crystal & symmetry & system & theory & result & lab value \\
\hline
3R-CuGaO2 & - & at 2.5 GPa & PET-OMAD-S (machine-learned potential) & lowest optical phonon at the zone centre (negative if imaginary) 120.3 cm⁻¹; mean lattice thermal conductivity at 300 K 16.96 W/(m K); lattice thermal conductivity across the c axis at 300 K 14.31 W/(m K); lattice thermal conductivity along the c axis at 300 K 22.27 W/(m K); mean lattice thermal conductivity at 300 K with a single isotope of each element 17.20 W/(m K) & - \\
SrZn2Ge2 & I4/mmm & on the lattice of SrNi2Ge2 & r2SCAN & theoretical band gap 0.00 eV & unstrained SrZn2Ge2 (I4/mmm): band gap 0 eV (metallic, no gap) \\
Ca2CoAlO5 & P1 & - & r²SCAN+U & largest atomic moment 2.86 μB; magnetisation 0.00 T; lead of parallel spins over the best other order -3 meV per magnetic atom & - \\
NaZn2AlTe4 & I-4 & - & HSE06 & theoretical band gap 2.01 eV & - \\